DFT results

According to DFT-PBE, rhombohedral LuB (space group R3̄m) has a density of 9.91 g/cm3, a decomposition energy ΔE_d (compound minus competing phases) of 48 meV per atom, a cohesive energy per atom of 5.68 eV/atom and a DOS at E_F of 0.71 per eV per atom.
At the DFT-PBE level, orthorhombic NaAuS (space group Fddd) shows a rigidity modulus of 9.8 GPa and an elastic modulus of 27 GPa.
At the DFT-PBE level, orthorhombic CuZnS₂ (space group Pmc2₁) (-2.25% [100] uniaxial strain) shows a cell volume per atom of 18.9 Å3/atom.
According to DFT-PBE, a (0001) slab of trigonal NiSi₂ (nickel disilicide) (space group P3̄m1) (5.3 Å thick) (remark: doubtful) has an electronic density of states near the Fermi level (within about 0.2 eV) of 0.894 states/eV per atom.
According to PET-OMAD-S (machine-learned potential), hexagonal Ti (titanium) (space group P6/mmm) (at 3 GPa) has a B_0 of 122 GPa. Experiment gives Ti (P6/mmm) a bulk modulus of 107 GPa (equation of state from high pressure-temperature diffraction).
According to r2SCAN+rVV10, monoclinic Fr₄TlIBr₄ (space group Cm) has a cell volume per atom of 40.2 Å3/atom.
At the DFT-PBEsol level, rhombohedral UON (space group R3̄m) shows a maximum local moment m_max of 0.93 μB, a magnetization of 0.32 T, an absolute spin polarisation at the Fermi level of 94 % and an energy of the lowest non-ferromagnetic order relative to the ferromagnetic state of 23 meV per magnetic atom.
According to DFT-PBE, tetragonal AgSrF₄ (space group I4/mcm) has a maximum local moment m_max of 0.53 μB, a magnetization of 0.00 T and an energy of the lowest non-ferromagnetic order relative to the ferromagnetic state of -6 meV per magnetic atom.
At the rSCAN level, AlSb (aluminum antimonide) (-3% [110] uniaxial strain) shows a strain energy per atom of 7.506 meV per atom and a uniaxial stress (tension positive) of -2.737 GPa.
At the HSE06+D3(BJ) level, rock-salt strontium selenide shows a computed VBM–CBM gap of 3.14 eV. When SrSe (Fm-3m) is measured, the optical gap is 3.73 eV (NaCl type, 300 K, absorption edge).
At the DFT-r2SCAN level, tetragonal NaMgF₃ (sodium magnesium fluoride) (space group P4/mbm) shows an electronic contribution to the dielectric constant of 1.89, a lowest optical phonon frequency of 48 cm⁻¹, a highest zone-centre vibrational frequency including the LO shift of 641 cm⁻¹ and a Na vibrational wavenumber (in phase with its own images) of 155 cm⁻¹.
At the DFT-r2SCAN level, B2 cobalt aluminide (-0.5% equibiaxial strain in (001)) shows a bulk resistivity × MFP, basal plane of 20.41 10⁻¹⁶ Ω m², a c-axis resistivity–mean free path product of 18.61 10⁻¹⁶ Ω m², a strain energy per atom of 0.700 meV per atom and an average in-plane stress (tensile positive) of -1.884 GPa.
According to DFT-r2SCAN, orthorhombic TiTaAl₂ (space group Pmmm) has a B_0 of 144 GPa.
At the HSEsol level, monoclinic La₂BrCl₂ (space group C2/m) shows a computed smallest valence-to-conduction band separation at the same k-point of 0.84 eV, a density of 4.57 g/cm3 and a decomposition energy ΔE_d (compound minus competing phases) of 28 meV per atom.
According to DFT-PBEsol, tetragonal KLaSn₂O₆ (space group P4/mmm) (+4.5% [110]/[001] shear strain) has a computed VBM–CBM gap of 1.52 eV.
According to r2SCAN+rVV10, a (0001) slab of rhombohedral BaInSiH (space group R3̄m) has a surface energy σ of 0.40 J/m².
According to rSCAN, half-Heusler YNiSb (at 1 GPa) has a cell volume per atom of 20.8 Å3/atom. In the lab, YNiSb (F-43m) at ambient pressure shows a volume of 20.96 Å³/atom (diffraction).
According to DFT-r2SCAN, orthorhombic TaMn₆Ir₆ (space group Cmmm) has a cell volume per atom of 14.3 Å3/atom.
At the DFT-r2SCAN level, cubic Tl₃TaS₄ (space group P4̄3m) shows an enthalpy of formation of -0.73 eV/atom.
According to the Bethe-Salpeter equation (on r2SCAN's bands, from G0W0's gap), monoclinic Ba₃GeSi₂O₉ (space group C2/c) (gap: G0W0) has a computed excitation energy of the lowest bright exciton (using the G0W0 quasiparticle gap) of 6.69 eV.
According to r2SCAN, an upper bound, Na3YF6 (space group Pc) has a ferroelectric double-well depth of 9.3 meV per atom and a ferroelectric switching barrier of 9.3 meV per atom.
According to r2SCAN+rVV10, SnI2 (space group Pnma) has a density of 5.18 g/cm3, a decomposition energy ΔE_d (compound minus competing phases) of 17 meV per atom and a cohesive energy per atom of 2.63 eV/atom. Experimentally, SnI2 (C2/m) has a cohesive energy of 168 kcal/mol, or 2.43 eV per atom (298 K). Experimentally, SnI2 (monoclinic, C2/m) has a density of 5.28 g/cm³.
According to WC, Cu3Au-type ScPt₃ has a cell volume per atom of 15.5 Å3/atom. Experiment gives ScPt3 (Pm-3m) a volume of 15.45 Å³/atom (diffraction).
At the PBEsol with the coupling to phonons, with spin-orbit coupling level, tetragonal ThIr₂Ge₂ (space group P4/nmm) shows a Sommerfeld coefficient with SOC of 9.12 mJ/(mol K²).